{"formula": "Co3Pt intermetallic", "sg": "No. 123", "xc": "RPA@PBEsol", "remark": "doubtful: it includes the strain energy of another functional's geometry", "ΔE_f [eV per atom]": -0.06}
{"formula": "TiTa2SnS8 (titanium tantalum tin sulfide)", "sg": "No. 10", "xc": "HSE06+D3(BJ)", "ΔE_f [eV per atom]": -1.11}
{"formula": "V4MoMn", "sg": "P4/mmm", "xc": "r2SCAN+rVV10", "ΔE_f [eV per atom]": -0.11}
{"formula": "C2NRe4", "sg": "No. 194", "xc": "r2SCAN meta-GGA", "ΔE_f [eV per atom]": 0.17}
{"formula": "alpha-Al3Y", "xc": "DFT (PBEsol)", "ΔE_f [eV per atom]": -0.45, "observed": "formation enthalpy -186 kJ/mol (at 298 K, by high-temperature Calvet calorimetry)"}
{"formula": "Y3In3WO12", "sg": "No. 148", "case": "random alloy", "xc": "r2SCAN meta-GGA", "ΔE_f [eV per atom]": -2.77}
{"formula": "W3TaRh2 intermetallic", "sg": "No. 42", "xc": "BEEF-vdW", "ΔE_f [eV per atom]": 0.09}
{"formula": "NaAlSe2 (sodium aluminum selenide)", "sg": "No. 122", "xc": "revTPSS", "remark": "doubtful: it includes the strain energy of another functional's geometry", "ΔE_f [eV per atom]": -1.08}